Computed values

## Hf4RhIr3 (I4/mmm, tetragonal)
r2SCAN results
ε_1 at 633 nm: -3.2
imaginary permittivity ε″ at 633 nm: 12

## OsTc2O8 (P-3m1, trigonal)
r2SCAN+rVV10 results
EFG V_zz (Tc): 3.61 ×10²¹ V/m²
EFG asymmetry (Tc): 0.00
magnitude of e²qQ/h at the Tc site: 11.3 MHz
highest NQR transition frequency for Tc: 1.88 MHz

## Fm-3m HfB12(110) on P21/c Mg3P2O8(011)
r2SCAN+rVV10 results
closest atomic contact across the interface: 2.05 angstrom
interface dipole: -0.51 eV

## ZnBe2S3 (Imm2, orthorhombic)
HSE06 results
enthalpy of formation: -1.10 eV/atom

## C12H17N3O2S (P-1, triclinic)
r2SCAN+rVV10 results
enthalpy of formation: -0.17 eV/atom

## Sr3TeS2 (Immm, orthorhombic), F on the S site (F_{S}), in the growth limit that most favours this defect
r2SCAN+rVV10 with HSE06 band edges results
formation energy E_f of the defect with charge +1 for a Fermi level at the top of the valence band: -1.47 eV
formation energy E_f of the defect with charge 0 for a Fermi level at the top of the valence band: 1.14 eV

## Pd3Bi2 (Ibam)
r2SCAN results
plasma energy ħω_p: 4.19 eV
Fermi velocity v_F (rms): 6.12 ×10⁵ m/s
resistivity–mean free path product (ρλ): 19.3 ×10⁻¹⁶ Ω m²
minimum plasma energy ħω_p: 3.80 eV
highest plasma frequency ω_p in any direction: 4.76 eV
product of bulk resistivity and mean free path (ρ_0λ) along the optimal axis: 16.4 ×10⁻¹⁶ Ω m²

## MgRuB2 (Pnma, orthorhombic)
r2SCAN results
average atomic basin volume of magnesium from Bader analysis: 5.2 Å^3
average atomic basin volume of ruthenium from Bader analysis: 17.9 Å^3
average atomic basin volume of boron from Bader analysis: 10.2 Å^3

## β-Al0.25In0.25Ga1.5O3/β-Al0.5In0.25Ga1.25O3 on β-Al0.25In0.25Ga1.5O3(−201)
a dielectric-dependent hybrid with spin–orbit coupling results
remark: this method failed a lab check: barrier for holes
valence band offset of β-Al0.25In0.25Ga1.5O3 with respect to β-Al0.5In0.25Ga1.25O3: -0.054 eV

## rhombohedral chromium tribromide
vdW-DF-cx results
Cr spin moment: 2.80 Bohr magnetons
lab value: ordered moment = 2.83 μB (rhombohedral BiI3 type, for Cr, polarized neutron diffraction)

## Sc2Ga3 (Cmcm, orthorhombic)
r2SCAN results
computed bandgap energy: 0.00 eV

## WIr3/SiGe(100)
r2SCAN with HSE06 band edges results
remark: this method failed its lab check
electron barrier height: 0.89 eV
hole barrier height: 0.14 eV

## K2VBr6 (C2/m)
r2SCAN+U+rVV10 results
volume per atom: 29.5 Å3/atom

## GdCuO3 (R-3c, rhombohedral)
r2SCAN results
maximum atom-resolved spin moment: 6.928 Bohr magnetons

## GeV4Te8 (F-43m, cubic)
r2SCAN+rVV10 results
D(E_F): 1.04 per eV per atom

## Hf4AuC2Sb (P-6m2, hexagonal)
r2SCAN results
EFG V_zz (Sb): -23.2 ×10²¹ V/m²
EFG asymmetry (Sb): 0.00
magnitude of e²qQ/h at the Sb site: 305 MHz
highest NQR transition frequency for Sb: 91.5 MHz

## Ag2BeSnS4 (I-4), electrons
HSE06 with spin–orbit coupling results
Seebeck coefficient (1e+18 cm⁻³ doping, 900 K): -457 uV/K
Seebeck coefficient (1e+19 cm⁻³ doping, 900 K): -264 uV/K
Seebeck coefficient (1e+20 cm⁻³ doping, 900 K): -111 uV/K

## Ba3Sr2Au4 (C2/m, monoclinic)
r2SCAN results
visible light transmittance of a 10 nm film: 57 %
width of the energy range where the principal components of Re ε differ in sign: 0.00 eV
interband ε_2 averaged over 800–2500 nm: 27

## RbLuS2 (P63/mmc, hexagonal), at the lattice parameters of RbScS2
r2SCAN results
lowest ω_opt(Γ) (< 0 if imaginary): 42.63 cm^-1
mean high-frequency relative permittivity: 4.745
long-wavelength index of refraction (isotropic average): 2.178
optical birefringence (extraordinary minus ordinary): -0.196

## RbBS3 (P21/c), at 600 K
r2SCAN results
median heat-carrier speed in the most thermally conductive direction: 1.8 km s⁻¹
median lifetime of heat-carrying phonons along the direction of highest thermal conductivity: 0.82 ps

## fergusonite lutetium niobate (C2/c, monoclinic), biaxially strained by +2% in the (001) plane, cell otherwise fixed
HSE06 results
lowest ω_opt(Γ) (< 0 if imaginary): 100.5 cm^-1

## amorphous Hf51Ti39Zr10 oxide
r2SCAN+rVV10 results
remark: a learned potential made the glass
dens.: 6.919 g/cc
tensile modulus: 125.722 GPa
average coordination number of the cations: 6.075
average bond length d_avg: 2.049 angstrom
per-atom formation energy: -3.548 eV/atom

## La2Pt2Hg (Immm, orthorhombic)
PBEsol results
lowest ω_opt(Γ) (< 0 if imaginary): 55.71 cm^-1

## PrCo2Ga (P2/m, monoclinic)
r2SCAN results
mean-field ordering temperature excluding 4f moments: 620 K
Weiss constant θ without 4f-electron moments: 160 K

## YPSe (P21/m, monoclinic)
r2SCAN results
bulk modulus K: 81 GPa

## Sr2Cu(OH)6 (strontium hexahydroxocuprate(II)) (P21/c, monoclinic)
r2SCAN+U results
total magnetic moment per atom: 0.00 μ_B/atom

## Hf3TiZn2 (P4mm)
r2SCAN results
interband ε_2 averaged over 800–2500 nm: 23

## Ca2InAlF8 (P2/m, monoclinic)
r2SCAN results
magnitude of e²qQ/h at the In site: 171 MHz
highest NQR transition frequency for In: 27.6 MHz
EFG V_zz (Al): 1.20 ×10²¹ V/m²
EFG asymmetry (Al): 0.20
magnitude of e²qQ/h at the Al site: 4.24 MHz
highest NQR transition frequency for Al: 1.26 MHz

## Ti2ReHg (P4/mmm)
r2SCAN results
D(E_F): 0.67 per eV per atom

## Cu2TeS3 (Cc, monoclinic)
r2SCAN shifted to the HSE06 gap results
computed E_onset − E_g: 0.37 eV
E_onset (direct absorption, α = 10/μm): 2.07 eV
direct-transition absorption coefficient α(589 nm): 12 per μm
ideal solar cell efficiency for a 0.5 μm thick absorber with direct absorption only: 18.9 %

## CuNiO2 (10-1) (C2/m, monoclinic)
r2SCAN results
surface energy σ: 0.79 J m-2

## low-temperature orthorhombic lanthanum cuprate
GW (G₀W₀@r2SCAN) results
Z_VBM: 0.68
renormalisation factor Z at the conduction-band minimum: 0.65